HSE06+BSE run on tetragonal Cs2InCl5 (P4/mmm), +1% uniaxial strain along [100], other dimensions held finished: binding energy E_bind of the lowest momentum-direct exciton = 1.381 eV, BSE refractive index at 589 nm = 1.784
HSE06+BSE run on CH3F2NOS (P-1), +2% biaxial strain in the (100) plane, other dimensions held finished: binding energy E_bind of the lowest momentum-direct exciton = 3.147 eV, lowest bright exciton energy = 5.211 eV, BSE refractive index at 589 nm = 1.564
HSE06+BSE run on monoclinic LiP3O8 (C2/m), on the lattice of LiAs3O8 finished: binding energy E_bind of the lowest momentum-direct exciton = 1.240 eV, BSE refractive index at 589 nm = 1.747
G0W0+BSE run on Li2ClI (I-42d) finished: binding energy E_bind of the lowest momentum-direct exciton = 0.687 eV, lowest bright exciton energy = 6.298 eV, BSE refractive index at 589 nm = 1.776
HSE06+BSE run on monoclinic ordered SrTa0.5Nb0.5F7 (Pm), -1.5% biaxial strain in the (001) plane finished: binding energy E_bind of the lowest momentum-direct exciton = 3.025 eV, lowest bright exciton energy = 5.545 eV, BSE refractive index at 589 nm = 1.637
HSE06+BSE run on tetragonal zirconium germanate (I-4m2), on the lattice of ZrSnO4 finished: binding energy E_bind of the lowest momentum-direct exciton = 0.603 eV, lowest bright exciton energy = 3.414 eV, BSE refractive index at 589 nm = 2.165
G0W0+BSE run on orthorhombic TlNbF8 (Amm2) finished: binding energy E_bind of the lowest momentum-direct exciton = 1.123 eV, BSE refractive index at 589 nm = 1.687
HSE06+BSE run on rhombohedral KClF2 (R-3m) finished: binding energy E_bind of the lowest momentum-direct exciton = 4.782 eV, lowest bright exciton energy = 4.553 eV
G0W0+BSE run on triclinic K2SeSO5 (P1) finished: binding energy E_bind of the lowest momentum-direct exciton = 2.523 eV, lowest bright exciton energy = 5.078 eV, BSE refractive index at 589 nm = 1.585
HSE06+BSE run on orthorhombic NBT (Pmm2) finished: binding energy E_bind of the lowest momentum-direct exciton = 0.833 eV, lowest bright exciton energy = 4.460 eV, BSE refractive index at 589 nm = 2.349; vs expt.: Na0.5Bi0.5TiO3 (alloy, R3c): refractive index 2.346 (film, at 2066 nm, ellipsometry)
HSE06+BSE run on BNbO4 (I-4) finished: binding energy E_bind of the lowest momentum-direct exciton = 2.134 eV, lowest bright exciton energy = 4.554 eV, BSE refractive index at 589 nm = 1.759
HSE06+BSE run on monoclinic strontium peroxide (C2/c), at 5 GPa finished: binding energy E_bind of the lowest momentum-direct exciton = 1.805 eV, BSE refractive index at 589 nm = 1.889
HSE06+BSE run on C6H16B2Cl4N2 (P-1) finished: binding energy E_bind of the lowest momentum-direct exciton = 1.708 eV, lowest bright exciton energy = 6.196 eV, BSE refractive index at 589 nm = 1.726
HSE06+BSE run on trigonal Li3H2F (P-3m1) finished: binding energy E_bind of the lowest momentum-direct exciton = 0.672 eV, lowest bright exciton energy = 4.787 eV, BSE refractive index at 589 nm = 1.984
HSE06+BSE run on SiO2 (P212121), +1% biaxial strain in the (010) plane finished: binding energy E_bind of the lowest momentum-direct exciton = 1.294 eV, BSE refractive index at 589 nm = 1.549; vs expt.: unstrained SiO2 (amorphous): refractive index 1.46 (glass); unstrained SiO2 (α-quartz, P3121): exciton binding energy 0.6 eV (single crystal, approximate, absorption edge minus first exciton peak)
G0W0+BSE run on rhombohedral Y3ScO6 (R-3) finished: binding energy E_bind of the lowest momentum-direct exciton = 0.789 eV, lowest bright exciton energy = 5.965 eV, BSE refractive index at 589 nm = 1.937